First-principles data

We ran HSE06 on the barium titanium lead oxide Ba2TiPbO6 (Fm-3m) and found that its theoretical direct gap Eg,dir is 2.997 eV.
We ran r²SCAN on the titanium rhodium germanide Ti6RhGe2 (P-62m) and found that its K0 is 137 GPa.
We ran r2SCAN+rVV10 on ordered MgSe0.5S0.5 (P-4m2) (remark: without LO-TO splitting) and found that its top zone-centre optical mode is 334 cm-1.
We ran HSE12 on C22F14 (P21/c) (-1% biaxial strain in the (010) plane) and found that its theoretical energy gap is 1.31 eV. Experiment gives C22F14 (P21/c) an optical gap of 1.78 eV (film, spectroscopic ellipsometry).